DFT results

formula & symmetry & case & method & result & measured \\
\hline
monoclinic SrGe7N10 & #7 & - & HSE & calculated smallest valence-to-conduction band separation at the same k-point 3.85 eV; calculated SOC-corrected band gap 3.71 eV; crystal density 4.87 g/cm3; E_hull (compound itself excluded from the hull) 33 meV atom⁻¹ & - \\
C13H16N2S & P-1 & - & r2SCAN+rVV10 & calculated smallest valence-to-conduction band separation at the same k-point 3.52 eV & - \\
orthorhombic BiRuO4 & #63 & - & r²SCAN & calculated smallest valence-to-conduction band separation at the same k-point 0.83 eV; calculated SOC-corrected band gap 0.74 eV & - \\
Sr4Sn3O10 & I4/mmm & - & HSE & calculated smallest valence-to-conduction band separation at the same k-point 4.10 eV; calculated SOC-corrected band gap 3.62 eV; calculated SOC-corrected minimum direct gap 4.09 eV & - \\
tetragonal Ca4Te3Se & #115 & - & HSE & calculated smallest valence-to-conduction band separation at the same k-point 3.23 eV & - \\
Sr4Ti3O10 & I4/mmm & - & HSE & calculated smallest valence-to-conduction band separation at the same k-point 3.73 eV; calculated SOC-corrected band gap 3.38 eV; crystal density 5.10 g/cm3; E_hull (compound itself excluded from the hull) -1 meV atom⁻¹ & Sr4Ti3O10 (I4/mmm): band gap = 3.39 eV (film, 49.3 nm, in the basal plane, ellipsometry and reflectivity) \\
Tl3Sc2PuSe6 & C2/m & - & HSE & calculated smallest valence-to-conduction band separation at the same k-point 1.56 eV & - \\
C7H20Cl3CoN4O5 & Pc & - & HSE & calculated smallest valence-to-conduction band separation at the same k-point 4.49 eV; calculated SOC-corrected band gap 4.47 eV & - \\
rhombohedral YGe2Si6O & #166 & - & HSE & calculated smallest valence-to-conduction band separation at the same k-point 1.73 eV & - \\
tetragonal Ag2WS4 & #121 & - & r2SCAN+rVV10 & calculated smallest valence-to-conduction band separation at the same k-point 1.84 eV; calculated SOC-corrected band gap 1.43 eV & - \\
rhombohedral TlBiTe2 & #166 & r2SCAN+rVV10 optimized structure & G₀W₀@PBE & calculated smallest valence-to-conduction band separation at the same k-point 0.69 eV & - \\
orthorhombic AmCmZr2O7 & #74 & - & r²SCAN & calculated smallest valence-to-conduction band separation at the same k-point 0.75 eV & - \\
Sr3Cu2Tc3O10 & P-1 & - & r2SCAN+U & calculated smallest valence-to-conduction band separation at the same k-point 1.36 eV & - \\
orthorhombic BaSeO4 & #62 & - & r²SCAN & calculated smallest valence-to-conduction band separation at the same k-point 4.92 eV & - \\
ZnBe3Te4 & P-43m & - & HSE & calculated smallest valence-to-conduction band separation at the same k-point 2.70 eV & - \\
trigonal Mg2ZnCl6 & #162 & - & HSE & calculated smallest valence-to-conduction band separation at the same k-point 6.27 eV; calculated SOC-corrected band gap 6.27 eV & - \\